Formula, Symmetry, System, observed, Theory, Remark, Result
NiRh₆Ga, "C2/m, #12", -, -, DFT (r2SCAN), -, shortest Rh–Rh distance 2.63 Å; first-neighbor distance r(Ni–Rh) 2.64 Å; first-neighbor distance r(Rh–Ga) 2.66 Å
h-boron nitride, "P6₃/mmc, #194", pair made of a N monovacancy and B on the N site, -, DFT (r2SCAN), B_N–v_N(-1) has rearranged away from the named sites; B_N–v_N(-2) has rearranged away from the named sites, trap level Et − Ev (2-/1-) 4.51 eV
K2BiUO6, P4/m, -, -, DFT (r2SCAN), -, atomic volume 15.7 Å3/atom
In₃GaP₄, "P-43m, #215", -, "In0.75Ga0.25P (P63mc): band gap = 1.6 eV (nanostructure, 10 K, photoluminescence assigned to band-to-band emission)", DD-r2SCANH with spin-orbit coupling, -, theoretical bandgap energy 1.74 eV
Cs2AmCl4, I4/mmm, -, -, r2SCAN+rVV10, -, average QTAIM charge of Cs 0.88 e; average QTAIM charge of Am 1.54 e; average QTAIM charge of Cl -0.82 e
Zn₂Ga₃ScO₈, "R-3m, #166", -, -, DFT (r2SCAN), -, min. optical phonon freq. at Γ (imag. as negative) 122.2 cm-1; average high-frequency dielectric constant 3.962; n∞ (orientational average) 1.990; optical anisotropy Δn (ne − no) 0.035
Hg4TeSe3, Pmn21, -, -, r2SCAN+rVV10, has imaginary modes; without LO-TO splitting, top zone-centre optical mode 177 cm-1
Y2In5Ga, Pbam, -, -, DFT (r2SCAN), -, Y-4d N(EF) per eV per Y atom 0.57; In-5s N(EF) per eV per In atom 0.12; In-5p N(EF) per eV per In atom 0.27; Ga-4s N(EF) per eV per Ga atom 0.13; Ga-4p N(EF) per eV per Ga atom 0.29
Y2Si2O7, C2/c, -, "Y2Si2O7 (β, C2/m): density = 4.02 g/cm³ (theoretical (X-ray) density)", r2SCAN+rVV10, -, theoretical density 4.34 g/cc; E_compound − E_competing phases 74 meV atom⁻¹; cohesive energy (E_coh) 6.96 eV/atom
Sr₃Ru₂Ge₇, "Cmmm, #65", -, -, DFT (r2SCAN), -, EFG tensor eigenvalue Vzz for Ru -3.23 ×10²¹ V/m²; ηQ(Ru) 0.11; unsigned quadrupole coupling constant (QCC) of Ru 35.9 MHz; Ru NQR frequency ν_NQR (highest line) 10.7 MHz
Fm-3m Al(111) on Fddd InOF(100), -, -, -, r2SCAN+rVV10, this method failed a lab check: work of separation, W_sep 1.78 J m⁻²
Ba₂YMn₃O₈, "P4/mmm, #123", -, -, r2SCAN+U, -, bulk modulus K 143 GPa
YPtSi₃, "P2/m, #10", -, -, DFT (r2SCAN), -, theoretical Eg (with SOC) 0.00 eV
Rb₂TlBi₃, "P-3m1, #164", -, -, r2SCAN+rVV10, -, atomic volume 41.1 Å3/atom
Cu3Au-type Pt₃Sn, -, uniaxial strain ε = -1% along [111], -, DFT-PBEsol, -, density of electronic states g(E) within roughly 0.2 eV on either side of the Fermi level 0.307 states/eV per atom; mean magnitude of the group velocity on the Fermi surface 3.067 10⁵ m/s; strain energy per atom 1.021 meV atom⁻¹; uniaxial normal stress (compression negative) -2.102 GPa
double perovskite LiBa₂OsO₆, -, "(111) surface, Li-terminated, with BaO₃ beneath", -, DFT (r2SCAN), -, WF 2.86 eV